When unstrained SiC (zincblende, F-43m) is measured, the electron mass is 0.31 m_e.
Task: estimate the GFN1-xTB (tight binding) result for 3C-silicon carbide (F-43m) (+4.5% biaxial (110) strain at constant perpendicular cell length).
Answer: electron effective mass 0.45 m_e

Task: estimate the DFT (r2SCAN) result for Hf3MoRe5 (P-3m1).
Answer: volume 17.2 Å³/atom

Task: estimate the DFT (r2SCAN) result for Li2CaH4 (Cmmm).
Answer: volume 10.9 Å³/atom

In the lab, ScPt3 (Pm-3m) shows a volume of 15.45 Å³/atom (diffraction).
Q: What does DFT (PBEsol) give for Cu3Au-type ScPt3?
A: The volume is 15.4 Å³/atom.

Task: estimate the DFT (PBEsol) result for MgZnO2 (P-6m2) (-1% equibiaxial strain in (0001)).
Answer: bulk modulus 150 GPa

Task: estimate the r2SCAN0 result for LuYCl6 (R-3).
Answer: calculated band gap 7.15 eV

Task: estimate the DFT-LDA result for a nanosheet of orthorhombic germanium monosulfide (Pnma) (2-layer).
Answer: cleavage energy 0.59 J/m2

Task: estimate the PBEsol, averaged at 300 K result for LiGe2N3 (Cmc21).
Answer: mean hole mass 2.24 mₑ

Q: What does r2SCAN+rVV10 give for NaLiMn2O4 (C2/m)?
A: The density is 4.28 g/cm³ and the cohesive energy is 4.79 eV/atom.

Measurements on TiCoSb (F-43m) at ambient pressure find a thermal conductivity of 25 W/(m K) (300 K).
Task: estimate the DFT (PBEsol) result for half-Heusler titanium cobalt antimonide (external pressure of 8 GPa).
Answer: lowest optical phonon at the zone centre (negative if imaginary) 257.3 cm⁻¹, mean lattice thermal conductivity at 300 K 31.94 W/(m K) and mean lattice thermal conductivity at 300 K with a single isotope of each element 32.76 W/(m K)

In the lab, ZrO2 (P21/c) shows a density of 5.65 g/cm³ (monoclinic) and a cohesive energy of 7.63 eV per atom (monoclinic, atomization enthalpy at 298 K, thermochemical cycle).
Q: What does DFT (r2SCAN) give for baddeleyite (zirconia)?
A: The density is 5.78 g/cm³, the energy above competing phases is -364 meV/atom and the cohesive energy is 7.53 eV/atom.

As measured, YH2 (Fm-3m) has a density of 4.29 g/cm³ (fcc).
Task: estimate the DFT (PBE) result for δ-yttrium dihydride.
Answer: density 4.28 g/cm³, energy above competing phases -26 meV/atom, cohesive energy 3.62 eV/atom and states at Fermi level 0.23 per eV per atom